Computed values

PBEsol gives AlB2-type B2Ti an incompressibility of 266 GPa. Measurements on B2Ti (P6/mmm) find a bulk modulus of 244 GPa.

PBEsol gives cubic NSc an incompressibility of 214 GPa. Measurements on NSc (Fm-3m) find a bulk modulus of 221 GPa (powder, synchrotron XRD in a diamond anvil cell to 53.9 GPa).

r²SCAN predicts that Au2Ga6Pd in P-3m1, No. 164 has an incompressibility of 89 GPa.

LDA predicts that ordered AlP0.5As0.5 in I-42d, No. 122 has an incompressibility of 83 GPa.

PBEsol gives TiNbMoC2 in R3m an incompressibility of 244 GPa.

PET-OMAD-S (machine-learned potential) predicts that MgAgSb in F-43m has an incompressibility of 62 GPa.

r2SCAN+rVV10 predicts that stannite Cu2HgSe4Sn in I-42m, No. 121 has an incompressibility of 63 GPa.

PBE gives Na3TaS4 in R3c an incompressibility of 13 GPa.

PBEsol gives rock-salt CaO (at 8 GPa) an incompressibility of 150 GPa. In the lab, CaO (Fm-3m) at ambient pressure shows a bulk modulus of 112 GPa (300 K, adiabatic).

PBE predicts that NbW3 in Fm-3m, No. 225 has an incompressibility of 270 GPa.

r2SCAN+rVV10 predicts that LiAu3S2 in Pccm has an incompressibility of 51 GPa.

r²SCAN gives C2HfTa in P4/nmm, No. 129 an incompressibility of 290 GPa.